Calculated properties

rhombohedral Ge3 Pb1 Se4 (space group R3m, no. 160) was studied in DFT-HSE06, where its theoretical smallest valence-to-conduction band separation at the same k-point equals 0.62 eV. Within DFT-HSE06, rhombohedral Ag1 Cs2 Rb3 Sb2 (space group R3m, no. 160) is found to have a theoretical smallest valence-to-conduction band separation at the same k-point of 1.88 eV and a theoretical band gap in the presence of spin-orbit coupling of 1.43 eV. monoclinic Cl1 Mo1 O4 Sm1 (space group C2/m, no. 12) was studied in DFT-HSE06 (remark: 4f levels left out), where its theoretical smallest valence-to-conduction band separation at the same k-point equals 4.42 eV. Within DFT-PBEsol, monoclinic As2 Cs1 F7 (space group P2/c, no. 13) is found to have a theoretical smallest valence-to-conduction band separation at the same k-point of 4.99 eV. tetragonal silver(I,III) oxide was studied in DFT-HSE06, where its theoretical smallest valence-to-conduction band separation at the same k-point equals 1.13 eV. Within DFT-HSE06, CsI4 (space group P21/c) is found to have a theoretical smallest valence-to-conduction band separation at the same k-point of 2.51 eV. Within DFT-HSE06, Li4Ti3O8 (space group C2) is found to have a theoretical smallest valence-to-conduction band separation at the same k-point of 4.14 eV. Within DFT-HSE06, Rb3VTe4 (space group I-43m) is found to have a theoretical smallest valence-to-conduction band separation at the same k-point of 1.49 eV. Pb2MgF6 (space group R3) was studied in DFT-HSE06, where its theoretical smallest valence-to-conduction band separation at the same k-point equals 5.94 eV. orthorhombic Au2 Ba1 Ge1 Se4 (space group I222, no. 23) was studied in DFT-HSE06, where its theoretical smallest valence-to-conduction band separation at the same k-point equals 1.04 eV. cubic Cs1 F6 K2 Rh1 (space group F-43m, no. 216) was studied in DFT-HSE06, where its theoretical smallest valence-to-conduction band separation at the same k-point equals 4.69 eV. Within HSEsol, CsCdAs (space group P4/nmm) is found to have a theoretical smallest valence-to-conduction band separation at the same k-point of 0.82 eV and a volumetric mass density of 5.78 g/cm³. As measured, GeO2 (hexagonal, quartz type, P3121) has a band gap of 6.6 eV. Within DFT-r2SCAN, α-quartz germania (space group P3121, no. 152) (nonmagnetic calculation) is found to have a theoretical smallest valence-to-conduction band separation at the same k-point of 4.28 eV. monoclinic Br1 Hg2 Sb3 (space group C2/c, no. 15) was studied in DFT-HSE06, where its theoretical smallest valence-to-conduction band separation at the same k-point equals 1.46 eV. Within DFT-HSE06, tetragonal strontium gallium tantalate (space group I4/m, no. 87) is found to have a theoretical smallest valence-to-conduction band separation at the same k-point of 5.69 eV. Experiment gives BaBrCl (Pnma) a density of 4.5 g/cm³ (Eu-doped). Within r2SCAN0, PbCl2-type barium bromide chloride is found to have a theoretical smallest valence-to-conduction band separation at the same k-point of 6.66 eV, a volumetric mass density of 4.45 g/cm³ and an energy above the convex hull of competing phases of -18 meV per atom. In experiments on SrTe (Fm-3m), the smallest direct gap is 3.6 eV (optical spectroscopy) and the density is 4.83 g/cm³ (rock-salt). NaCl-type strontium telluride was studied in DFT-HSE06, where its theoretical smallest valence-to-conduction band separation at the same k-point equals 3.29 eV and its volumetric mass density equals 4.76 g/cm³. Within DFT-r2SCAN, tetragonal B1 Bi1 F6 (space group P-42m, no. 111) is found to have a theoretical smallest valence-to-conduction band separation at the same k-point of 4.48 eV. tetragonal Ge1 Hg1 S4 Zn1 (space group I-4, no. 82) was studied in DFT-HSE06, where its theoretical smallest valence-to-conduction band separation at the same k-point equals 2.79 eV. Within DFT-r2SCAN, rhombohedral Ba6 Cr2 O9 (space group R32, no. 155) is found to have a theoretical smallest valence-to-conduction band separation at the same k-point of 1.11 eV. trigonal Bi1 Mg1 O6 Pd1 Rb1 (space group P312, no. 149) was studied in DFT-HSE06, where its theoretical smallest valence-to-conduction band separation at the same k-point equals 3.85 eV. CsBH4 (space group F-43m) was studied in DFT-HSE06, where its theoretical smallest valence-to-conduction band separation at the same k-point equals 6.91 eV. kieserite-type MgSeO4·H2O was studied in DFT-r2SCAN, where its theoretical smallest valence-to-conduction band separation at the same k-point equals 4.56 eV. Within r2SCAN+U, rhombohedral Ca1 Fe3 O6 (space group R-3, no. 148) is found to have a theoretical smallest valence-to-conduction band separation at the same k-point of 0.68 eV. orthorhombic As1 Cd1 Na1 (space group Pnma, no. 62) was studied in DFT-HSE06, where its theoretical smallest valence-to-conduction band separation at the same k-point equals 0.23 eV. Li2CoOS (space group Pmc21) was studied in DFT-r2SCAN, where its theoretical smallest valence-to-conduction band separation at the same k-point equals 0.98 eV. Experiment gives RbCl (halite type, Fm-3m) a density of 2.8 g/cm³. Experiment gives RbCl (rocksalt, Fm-3m) a band gap of 8.2 eV (80 K, direct, Γ15(3/2)-Γ1 interband threshold, optical absorption). Within DFT-HSE06, RbCl (space group Pm-3m) is found to have a theoretical smallest valence-to-conduction band separation at the same k-point of 6.29 eV, a volumetric mass density of 3.21 g/cm³ and an energy above the convex hull of competing phases of 56 meV per atom. chalcopyrite BeCN2 was studied in DFT-r2SCAN, where its theoretical smallest valence-to-conduction band separation at the same k-point equals 4.36 eV. Within DFT-HSE06, hexagonal Ge1 Li1 P1 (space group P63mc, no. 186) is found to have a theoretical smallest valence-to-conduction band separation at the same k-point of 2.03 eV. In experiments on Ag2Mo2O7 (P-1), the smallest direct gap is 2.71 eV (diffuse reflectance). Within r2SCAN+rVV10, monoclinic silver dimolybdate (space group P21, no. 4) is found to have a theoretical smallest valence-to-conduction band separation at the same k-point of 1.72 eV. tetragonal Ba2 F1 O3 Tl1 (space group P4/nmm, no. 129) was studied in DFT-HSE06, where its theoretical smallest valence-to-conduction band separation at the same k-point equals 2.73 eV. trigonal C1 Cs1 O3 Tl1 (space group P3m1, no. 156) was studied in DFT-HSE06, where its theoretical smallest valence-to-conduction band separation at the same k-point equals 2.69 eV.